[DFT-HSE06] monoclinic WCa2O5 [P2_1/c, No. 14]: formation energy = -2.74 eV per atom
[r2SCAN+rVV10] C14H14Cl2CuN2 [P-1]: energy above hull = 206 meV/atom, cohesive energy = 4.87 eV/atom, density = 1.68 g/cm³
[DFT-r2SCAN] trigonal Ge3SiO (10-11) surface [P3, No. 143] (remark: may be polar): surface energy = 1.23 J/m²
[r2SCAN+rVV10 shifted to the HSE06 gap] Rb3Mg2PuCl9 [P-3m1]: calculated onset above band gap = 0.36 eV, onset of direct absorption at 10 per μm = 7.46 eV, direct absorption at 589 nm = 1.6 per μm, efficiency of an ideal solar cell 0.5 μm thick by direct absorption = 21.1 %
[r2SCAN+SOC] trigonal Mo2FeRbO8 [P-3m1, No. 164]: magnetic anisotropy constant = 0.028 MJ/m³, magnetic anisotropy energy = 0.037 meV per magnetic atom
[HSE06+SOC] cubic GaAuBa [P2_13, No. 198], electrons: Seebeck coefficient at 600 K (doping 1e+18 per cm³) = 21 μV/K, Seebeck coefficient at 600 K (doping 1e+19 per cm³) = 20 μV/K, Seebeck coefficient at 600 K (doping 1e+20 per cm³) = 19 μV/K, Seebeck coefficient at 600 K (doping 1e+21 per cm³) = 2 μV/K
[r2SCAN+rVV10] rhombohedral NbZr3Se8 [R-3m, No. 166]: net magnetic moment = 0.00 μB per atom
[DFT-r2SCAN] LaPt2Au10 [Fmmm]: plasma frequency = 4.53 eV, rms Fermi velocity = 6.71 ×10⁵ m/s, resistivity times mean free path = 17.2 ×10⁻¹⁶ Ω m², lowest plasma frequency = 3.55 eV, highest plasma frequency = 5.23 eV, resistivity times mean free path along best axis = 13.2 ×10⁻¹⁶ Ω m²
[DFT-HSE06] trigonal Zn2BeTe3 [P3m1, No. 156], under an applied pressure of 1 GPa: calculated band gap = 2.73 eV
[r2SCAN+rVV10] monoclinic ordered Sb2Te1.5Se1.5 [P2_1/m, No. 11]: formation energy = -0.18 eV per atom
[DFT-PBEsol] orthorhombic YInO2 [Pmmm, No. 47]: volume = 14.2 Å³ per atom
[DFT-r2SCAN] tetragonal FeMnCr2N [P4/mmm, No. 123]: shear modulus = 108 GPa, Young's modulus = 257 GPa, Poisson ratio = 0.19, density = 6.56 g/cm³, hydrostatic bulk modulus = 138 GPa, universal anisotropy index = 0.12
[DFT-r2SCAN] monoclinic Mo3V4Nb2 [C2/m, No. 12]: elastic constant (C46) = 18.9 GPa
[DFT-r2SCAN] orthorhombic Sc2SiP [Cmcm, No. 63]: bulk modulus = 100 GPa
[DFT-r2SCAN] Sc6Sn2O [P-3m1]: field gradient Vzz (O) = -0.94 ×10²¹ V/m², field gradient's asymmetry (O) = 0.00, quadrupole coupling size (O) = 0.581 MHz, highest NQR line (O) = 0.174 MHz
[PBEsol+D3(BJ)] orthorhombic SnSrO3 [Cmcm, No. 63]: volume = 12.9 Å³ per atom [expt.: SnSrO3 (Pnma): volume 13.07 Å³/atom (diffraction)]